Task: estimate the DFT (LDA) result for the Au-Cu compound AuCu in No. 187.
Answer: calculated band gap E_g 0.00 eV

Task: estimate the DFT-HSE06 result for As₄BeGa₄Te in No. 160.
Answer: calculated band gap E_g 1.26 eV

Q: What does DFT-PBE give for the Mg-Al compound MgAl in No. 10 (uniaxial [001] strain of +0.5%)?
A: The calculated band gap E_g is 0.00 eV.
Measurements on unstrained MgAl (phase not stated) find a band gap of 0 eV (metallic, no gap).

Task: estimate the HSE06@PBE result for MgZn3O4 in P-43m.
Answer: calculated band gap E_g 3.10 eV
When Mg0.25Zn0.75O (alloy, wurtzite, P63mc) is measured, the band gap is 3.8 eV (film, 300 K, optical absorption).

Task: estimate the r2SCAN+rVV10 result for yttrium rhodium boride (YRh₃B₂) in No. 191.
Answer: calculated band gap E_g 0.00 eV

Q: What does DFT-HSE06 give for calcium copper phosphide (CaCu₄P₂) in No. 166?
A: The calculated band gap E_g is 0.00 eV.

Task: estimate the GW (G0W0@r2SCAN) result for lithium strontium chloride (LiSrCl₃) in No. 176.
Answer: calculated band gap E_g 8.44 eV

Task: estimate the r2SCAN+rVV10 result for technetium chloride (TcCl₄) in No. 43.
Answer: calculated band gap E_g 1.30 eV

Task: estimate the PW91 result for ilmenite-type LiNbO3 in R-3.
Answer: calculated band gap E_g 3.82 eV
As measured, LiNbO3 (R3c) has an optical gap of 3.79 eV.

Task: estimate the r2SCAN+rVV10 result for potassium sulfide (K₂S₃) in No. 36.
Answer: calculated band gap E_g 1.56 eV

Task: estimate the DFT-HSE06 result for NbNiB in Cmcm.
Answer: calculated band gap E_g 0.00 eV

Q: What does DFT-r2SCAN give for L12 Pd₃Sc in No. 221?
A: The calculated band gap E_g is 0.00 eV.

Task: estimate the DFT-HSE06 result for LaMnON in Pmmn.
Answer: calculated band gap E_g 1.50 eV

Q: What does PBEsol+SOC give for the Pt-Ag compound PtAg₃ in No. 47?
A: The calculated band gap E_g is 0.00 eV.

Task: estimate the DFT-r2SCAN result for magnesium zinc selenide (MgZn₂Se₃) in No. 119.
Answer: calculated band gap E_g 2.29 eV

Q: What does DFT-HSE06 give for NaAuRe2O8 in I-4?
A: The calculated band gap E_g is 2.58 eV.

Task: estimate the DFT-PBEsol result for ruthenium telluride (RuTe₂) in No. 205.
Answer: calculated band gap E_g 0.00 eV
In the lab, RuTe2 (Pa-3) shows a band gap of 0.39 eV (single crystal, optical absorption).

Task: estimate the DFT-HSE06 result for half-Heusler TiRhSb in F-43m.
Answer: calculated band gap E_g 1.49 eV

Q: What does DD-RSH-CAM with spin-orbit coupling give for sodium lithium antimonide (NaLi₂Sb) in No. 119?
A: The calculated band gap E_g is 1.18 eV.

Task: estimate the r2SCAN+U+rVV10 result for thallium cobalt chloride (Tl₂CoCl₄) in No. 62.
Answer: calculated band gap E_g 3.31 eV

Task: estimate the DFT-HSE06 result for yttrium bismuth oxide (YBiO₃) in No. 148.
Answer: calculated band gap E_g 4.00 eV
In the lab, YBiO3 (defective fluorite-type cubic, Fm-3m) shows a smallest direct gap of 3.6 eV (film, spectroscopic ellipsometry and optical transmission).

Q: What does DFT-r2SCAN give for C₃Hf₄N in No. 221?
A: The calculated band gap E_g is 0.00 eV.

Task: estimate the DFT-r2SCAN result for the Mg-Pt-Ga compound MgPtGa in No. 216.
Answer: calculated band gap E_g 0.00 eV

Task: estimate the DFT-HSE06 result for niobium ruthenium arsenide (NbRuAs) in No. 46.
Answer: calculated band gap E_g 0.00 eV